According to r²SCAN+rVV10, Ca3LaBi3 (P213) has an energy above hull of 0.0 meV/atom, a cohesive energy of 3.79 eV/atom, a density of 6.47 g/cm³ and a formation energy with spin-orbit coupling of -1.125 eV/atom. At the r²SCAN+rVV10 level, C8H16Cu4I4S4 (P4/n) shows an elastic constant (C16) of 0.1 GPa. According to r²SCAN+rVV10 shifted to the HSE06 gap, Rb5NbS4Cl2 (Amm2) has a refractive index at long wavelengths of 1.84, an electronic permittivity of 3.38, a refractive index at 589 nm of 1.92, a birefringence at long wavelengths of 0.011, a birefringence at 589 nm of 0.011 and a Abbe number of 13. According to r2SCAN, MoNpLi2O6 (R3) has an energy above hull of 145 meV/atom, a cohesive energy of 5.61 eV/atom, a density of 6.45 g/cm³ and a formation energy with spin-orbit coupling of -2.591 eV/atom. According to r2SCAN, the (310) surface of A15 AuZr3 has a work function of 3.61 eV. According to HSE06, conduction electrons in Tm2O2CN2 (P-3m1) has a Seebeck coefficient at 600 K (doping 1e+18 per cm³) of -542 μV/K, a Seebeck coefficient at 600 K (doping 1e+19 per cm³) of -345 μV/K, a Seebeck coefficient at 600 K (doping 1e+20 per cm³) of -164 μV/K and a Seebeck coefficient at 600 K (doping 1e+21 per cm³) of -46 μV/K. At the r²SCAN with HSE06 band edges level, lanthanum at the calcium position (LaCa) in ordered Sr0.5Ca0.5O (I41/amd) (under the most favorable growth conditions for the defect) (remark: further charges may be stable) shows a formation energy with Fermi level in mid gap of -1.48 eV. According to r2SCAN, NaCl-type ScS has an energy of formation of -2.11 eV per atom. In the lab, it shows a formation enthalpy of -413 kJ/mol (powder, 298 K, mass-loss Knudsen effusion).